The electron affinity of terbium is 0.13 eV.

The electron affinity of indium is 0.38 eV.